r2SCAN+rVV10 predicts that NbVS$_5$ (space group P2$_1$/m) has an elastic stiffness C44 of 32.3 GPa, an elastic stiffness C55 of 21.0 GPa, an elastic stiffness C66 of 28.2 GPa, an elastic stiffness C15 of -11.3 GPa, an elastic stiffness C25 of -2.2 GPa and an elastic stiffness C35 of -11.3 GPa.
r²SCAN predicts that Cs$_3$Cu$_8$Se$_6$ (space group C2/m) has an elastic stiffness C46 of 0.2 GPa.
r²SCAN predicts that YMg$_2$Au$_4$Al (space group R$\bar{3}$m) has an elastic stiffness C11 of 167 GPa, an elastic stiffness C12 of 67.7 GPa, an elastic stiffness C13 of 77.2 GPa, an elastic stiffness C33 of 99.6 GPa, an elastic stiffness C44 of 35.9 GPa and an elastic stiffness C14 of -12.0 GPa.
r²SCAN predicts that FePd$_4$Au$_3$ (space group P4/mmm) has an elastic stiffness C11 of 210 GPa, an elastic stiffness C12 of 135 GPa, an elastic stiffness C13 of 162 GPa, an elastic stiffness C33 of 207 GPa, an elastic stiffness C44 of 77.2 GPa and an elastic stiffness C66 of 47.0 GPa.
r2SCAN+rVV10 gives TlBi$_2$Cl$_7$ (space group P$\bar{1}$) an elastic stiffness C11 of 26.5 GPa, an elastic stiffness C12 of 15.9 GPa, an elastic stiffness C13 of 12.2 GPa, an elastic stiffness C22 of 39.4 GPa, an elastic stiffness C23 of 14.7 GPa and an elastic stiffness C33 of 36.8 GPa.
r²SCAN predicts that Y$_6$PdSe$_2$S$_3$ (space group C2/m) has an elastic stiffness C44 of 74.8 GPa, an elastic stiffness C55 of 34.9 GPa, an elastic stiffness C66 of 36.4 GPa, an elastic stiffness C15 of 15.2 GPa, an elastic stiffness C25 of -13.5 GPa and an elastic stiffness C35 of -9.1 GPa.
r²SCAN gives GdInO3 (space group P63cm) an elastic stiffness C11 of 222 GPa, an elastic stiffness C12 of 115 GPa, an elastic stiffness C13 of 115 GPa, an elastic stiffness C33 of 260 GPa and an elastic stiffness C44 of 68.8 GPa.
r²SCAN gives Zr$_5$CuSn$_3$ (space group P6$_3$/mcm) an elastic stiffness C11 of 223 GPa, an elastic stiffness C12 of 83.7 GPa, an elastic stiffness C13 of 58.2 GPa, an elastic stiffness C33 of 215 GPa and an elastic stiffness C44 of 65.0 GPa.
r²SCAN gives TiNiCu (space group I4mm) an elastic stiffness C11 of 220 GPa, an elastic stiffness C12 of 179 GPa, an elastic stiffness C13 of 119 GPa, an elastic stiffness C33 of 296 GPa, an elastic stiffness C44 of 80.8 GPa and an elastic stiffness C66 of 134 GPa.
r²SCAN predicts that Ca2MgWO6 (space group P21/c) has an elastic stiffness C11 of 260 GPa, an elastic stiffness C12 of 98.8 GPa, an elastic stiffness C13 of 94.0 GPa, an elastic stiffness C22 of 256 GPa, an elastic stiffness C23 of 94.3 GPa and an elastic stiffness C33 of 261 GPa.
r²SCAN predicts that Hf$_4$C$_2$BiSe (space group P$\bar{6}$m2) has an elastic stiffness C11 of 248 GPa, an elastic stiffness C12 of 113 GPa, an elastic stiffness C13 of 92.2 GPa, an elastic stiffness C33 of 263 GPa and an elastic stiffness C44 of 99.2 GPa.
r²SCAN predicts that Ta$_2$FeB$_2$ (space group P4/mbm) has an elastic stiffness C11 of 456 GPa, an elastic stiffness C12 of 143 GPa, an elastic stiffness C13 of 204 GPa, an elastic stiffness C33 of 447 GPa, an elastic stiffness C44 of 242 GPa and an elastic stiffness C66 of 198 GPa.
r²SCAN predicts that Al$_2$Ge$_2$O$_7$ (space group P2$_1$/c) has an elastic stiffness C46 of 7.6 GPa.
r²SCAN gives hcp Re (space group P6$_3$/mmc) an elastic stiffness C11 of 653 GPa, an elastic stiffness C12 of 290 GPa, an elastic stiffness C13 of 224 GPa, an elastic stiffness C33 of 710 GPa and an elastic stiffness C44 of 157 GPa. Experimentally, it has a C11 of 617.73 GPa (hcp, single crystal, 298 K, adiabatic), a C12 of 270 GPa (single crystal, 300 K), a C13 of 207.8 GPa (hexagonal, single crystal, 298 K), a C33 of 683.5 GPa (hexagonal, single crystal, 298 K) and a C44 of 168.5 GPa (hexagonal, single crystal, 293 K, ultrasonic).
r2SCAN+rVV10 predicts that ZnInGaTeSe$_3$ (space group P1) has an elastic stiffness C45 of -1.0 GPa, an elastic stiffness C46 of 0.6 GPa and an elastic stiffness C56 of 0.5 GPa.
r2SCAN+U gives Fe$_3$V$_2$W(PO$_4$)$_6$ (space group R3) an elastic stiffness C11 of 243 GPa, an elastic stiffness C12 of 117 GPa, an elastic stiffness C13 of 97.7 GPa, an elastic stiffness C33 of 186 GPa, an elastic stiffness C44 of 64.6 GPa and an elastic stiffness C14 of 0.9 GPa.
r²SCAN gives Co4IrAl5 (space group P4/mmm) an elastic stiffness C11 of 319 GPa, an elastic stiffness C12 of 136 GPa, an elastic stiffness C13 of 122 GPa, an elastic stiffness C33 of 373 GPa, an elastic stiffness C44 of 150 GPa and an elastic stiffness C66 of 158 GPa.
r²SCAN predicts that AgNiSnS4 (space group Imma) has an elastic stiffness C44 of 35.9 GPa, an elastic stiffness C55 of 38.5 GPa and an elastic stiffness C66 of 6.1 GPa.
r²SCAN gives η-W$_6$Co$_6$C an elastic stiffness C11 of 480 GPa, an elastic stiffness C12 of 199 GPa and an elastic stiffness C44 of 105 GPa.
r2SCAN+rVV10 gives Y$_4$PtTe$_2$S (space group P2/m) an elastic stiffness C44 of 48.8 GPa, an elastic stiffness C55 of 44.5 GPa, an elastic stiffness C66 of 38.2 GPa, an elastic stiffness C15 of -14.9 GPa, an elastic stiffness C25 of 19.9 GPa and an elastic stiffness C35 of -0.6 GPa.
r²SCAN gives AuSbO4 (space group C2/c) an elastic stiffness C46 of 10.2 GPa.
r²SCAN predicts that Hf$_4$C$_2$AsTe (space group P$\bar{6}$m2) has an elastic stiffness C11 of 289 GPa, an elastic stiffness C12 of 84.6 GPa, an elastic stiffness C13 of 106 GPa, an elastic stiffness C33 of 322 GPa and an elastic stiffness C44 of 136 GPa.
r²SCAN gives Ba$_2$LaInO$_5$ (space group Cmc2$_1$) an elastic stiffness C11 of 169 GPa, an elastic stiffness C12 of 77.6 GPa, an elastic stiffness C13 of 45.0 GPa, an elastic stiffness C22 of 163 GPa, an elastic stiffness C23 of 76.4 GPa and an elastic stiffness C33 of 85.2 GPa.
r²SCAN predicts that LaFeGeN (space group P4/nmm) has an elastic stiffness C11 of 171 GPa, an elastic stiffness C12 of 99.0 GPa, an elastic stiffness C13 of 78.6 GPa, an elastic stiffness C33 of 244 GPa, an elastic stiffness C44 of 72.4 GPa and an elastic stiffness C66 of 70.8 GPa.